Calculated properties

Q: What does DFT-r2SCAN give for Sr2AuGa4Ge3 in P-4m2, No. 115?
A: The bare intraband plasma frequency ħω_p is 4.41 eV, the lowest unscreened intraband plasma energy over electric-field directions is 1.54 eV, the energy of the lowest plasmon mode is 13.13 eV, the plasmonic quality factor −ε1/ε2 at 633 nm is 0.16, the solar absorptance of an opaque sample is 37 % and the visible transmittance T_vis at a film thickness of 10 nm is 20 %.

Task: estimate the r²SCAN+rVV10 result for Ta2MoS6 in C2/m, No. 12.
Answer: bare intraband plasma frequency ħω_p 1.54 eV, lowest unscreened intraband plasma energy over electric-field directions 0.87 eV, energy of the lowest plasmon mode 21.77 eV, solar absorptance of an opaque sample 64 %, visible transmittance T_vis at a film thickness of 10 nm 32 % and bandwidth of hyperbolic dispersion 0.30 eV

In experiments on MnNi3 (Pm-3m), the ordered moment is 3.5 μB (for Mn, roughly).
Q: What does DFT-r2SCAN give for L12 MnNi3?
A: The electronic DOS in a window of about ±0.4 eV centered on the Fermi energy is 0.658 states/eV per atom, the spin polarization near EF is -19.96 % and the max. atomic spin moment ms is 3.559 μB.

Task: estimate the DFT-r2SCAN result for ScAl5N6 in P-4m2 (-1.6% biaxial strain in the (110) plane) (remark: without LO-TO splitting).
Answer: highest Γ-point phonon frequency 863 1/cm

Task: estimate the r²SCAN and r²SCAN+rVV10 result for strontium trisulfide in Aea2, No. 41.
Answer: clamped-ion dielectric permittivity ε(∞) 4.96, vibrational part of the static dielectric constant 5.73, refractive index 2.23, refractive index anisotropy (Δn) 0.083, below-gap reflectance 0.145 and optical polarizability 13.3 Å³ per formula unit

Task: estimate the DFT-r2SCAN result for KLi2SrH5 in P4/mmm, No. 123.
Answer: size of the Li NMR quadrupolar coupling CQ 0.014 MHz, highest zero-field quadrupole resonance frequency of the Li nuclei 0.007 MHz, zz component of the Sr electric-field-gradient tensor in its principal axis system -0.93 ×10²¹ V/m², η of the EFG at Sr 0.00, size of the Sr NMR quadrupolar coupling CQ 6.85 MHz and highest zero-field quadrupole resonance frequency of the Sr nuclei 1.14 MHz

Q: What does r²SCAN+U+rVV10 give for SrFe3Cl12 in R3c, No. 161?
A: The magnetic polarization J is 0.32 T and the degree of spin polarisation at the Fermi energy is 100 %.

Q: What does HISS give for GaAlSb2 in C2/m, No. 12?
A: The computed minimum direct energy gap is 1.224 eV.

Task: estimate the DFT-r2SCAN result for Bi3ScO6 in P21/c, No. 14.
Answer: O 2p PDOS per atom integrated over occupied states 5.0 and centroid of the occupied O 2p PDOS (E_VBM = 0) -2.64 eV

Task: estimate the DFT-r2SCAN result for Tl2Cr3O12 in Pbcn, No. 60.
Answer: energy separation between the two highest valence bands 0.00 eV

Q: What does r²SCAN+rVV10 give for La4Bi3 in I4/mmm, No. 139?
A: The mean atomic volume is 35.5 Å³/atom.

Q: What does DFT-r2SCAN give for Ag2GeTe3 in Cc?
A: The magnetic moment is 0.00 μB/atom.

Task: estimate the DFT-r2SCAN result for the (011) TiTa2C3 surface in Immm, No. 71 (terminated by a half-occupied layer of Ti over C).
Answer: E_surf 2.95 J m⁻²

Task: estimate the AM05 result for PtCuNi in P3m1 (remark: doubtful: it includes the strain energy of another functional's geometry).
Answer: formation energy 0.06 eV atom⁻¹

Task: estimate the r²SCAN shifted to the HSE06 gap result for Bi6MgO4(AsO4)4 in P-1, No. 2.
Answer: direct absorption onset at α = 1 μm⁻¹ 4.84 eV, computed blueshift of the absorption onset from the bandgap 0.13 eV, direct absorption onset at α = 10 μm⁻¹ 5.22 eV, optical absorption coefficient for vertical transitions at a wavelength of 589 nm 0.00 per μm and photovoltaic efficiency limit of a 0.5 μm film from direct optical transitions 0.0 %

Q: What does r²SCAN+rVV10 give for the (001) Co4CuGa9Ge2 surface in P2, No. 3 (nonmagnetic calculation)?
A: The electron work function is 4.55 eV.

Q: What does DFT-HSE06 give for S in place of Si at the interface of TiSi(101) on Si(001) (1.69×10¹⁴ per cm²) (remark: a nearly equal site gives another shift; a lone dopant may differ; an idealized interface; the same calculation in r2SCAN failed its lab check)?
A: The n-type Schottky barrier ΦBn is 0.60 eV and the Schottky barrier height for holes is 0.56 eV.

Q: What does DFT-r2SCAN give for CsAsTeO6 in P312, No. 149?
A: The average electron effective mass is 0.55 mₑ.

Q: What does DFT-HSE06 give for Ag4Hg2Sn2SOTe6 in Cm?
A: The computed Eg is 0.64 eV.

Q: What does DFT-r2SCAN give for CaCoSiN in P4/nmm, No. 129?
A: The bulk modulus B is 129 GPa.

Q: What does DFT-r2SCAN give for BaNi5Ge3 in Cmcm?
A: The mean atomic volume is 15.5 Å³/atom.

Q: What does HSE06+BSE give for titanium oxyfluoride in C2/c, No. 15 (in the unit cell of VOF2)?
A: The lowest direct exciton binding energy is 0.849 eV, the lowest dipole-allowed exciton energy is 3.098 eV and the real part of the complex refractive index at 589 nm with excitonic effects is 2.441.

Task: estimate the DFT-r2SCAN result for WAl5 in P6322 (at 300 K).
Answer: median mean free path of heat carriers 41 nm, median phonon group velocity (heat-carrying modes) 3.7 km/s and median τ of heat-carrying phonons 11 ps

Q: What does DFT-r2SCAN give for Co5Ga3 in Cmmm, No. 65?
A: The dNN(Co–Ga) is 2.43 angstrom and the shortest Co–Co bond length is 2.45 angstrom.

Task: estimate the r²SCAN+D3(BJ) result for Nb5Te2 in I4/mmm, No. 139.
Answer: mean atomic volume 20.8 Å³/atom

Q: What does DFT-r2SCAN give for Ruddlesden–Popper KLaTiO4?
A: The zz component of the K electric-field-gradient tensor in its principal axis system is 1.44 ×10²¹ V/m², the η of the EFG at K is 0.00, the size of the K NMR quadrupolar coupling CQ is 2.10 MHz, the highest zero-field quadrupole resonance frequency of the K nuclei is 1.05 MHz, the zz component of the La electric-field-gradient tensor in its principal axis system is -15.3 ×10²¹ V/m² and the η of the EFG at La is 0.00.

Task: estimate the r²SCAN+rVV10 result for Na3Pb2USe6 in C2/m, No. 12.
Answer: ΔE_hull 0.0 meV/atom, E_coh 3.84 eV atom⁻¹, ρ_calc 6.19 g/cm³ and formation energy E_f calculated with spin–orbit coupling (SOC) -1.159 eV atom⁻¹

Task: estimate the r²SCAN+rVV10 result for BaPt4Bi12 in Im-3, No. 204 (remark: metallic, and in good metals electrons carry most of the heat).
Answer: bulk/shear modulus ratio 4.10, longitudinal sound velocity vL 2.94 km/s, shear sound velocity 1.26 km/s, average sound velocity 1.42 km/s, T_Debye 138 K and κph,min 0.32 W m⁻¹ K⁻¹

Task: estimate the r²SCAN+rVV10 result for C7H11NO7 in P21, No. 4.
Answer: zz component of the N electric-field-gradient tensor in its principal axis system 2.79 ×10²¹ V/m², η of the EFG at N 0.27, size of the N NMR quadrupolar coupling CQ 1.38 MHz and highest zero-field quadrupole resonance frequency of the N nuclei 1.13 MHz

Task: estimate the r²SCAN+rVV10 result for Pm-3n Mo3Ge(111) on Pbcn W2C(101).
Answer: work of separation per unit area 5.40 J m⁻², minimum atom–atom distance between film and substrate 2.10 angstrom and junction contact potential -0.27 eV

Task: estimate the DFT-r2SCAN result for the (100) ScMg2Ag surface in F-43m, No. 216 (terminated by a half-occupied layer of MgAg over ScMg).
Answer: electron work function 3.63 eV

Q: What does r²SCAN+rVV10 with HSE06 band edges give for monolayer gallium germanium telluride stacked on monolayer tin disulfide (remark: unreliable, as it has next to no gap; this method failed a lab check: barrier for holes)?
A: The VBO (bottom layer − the top layer) is -2.04 eV.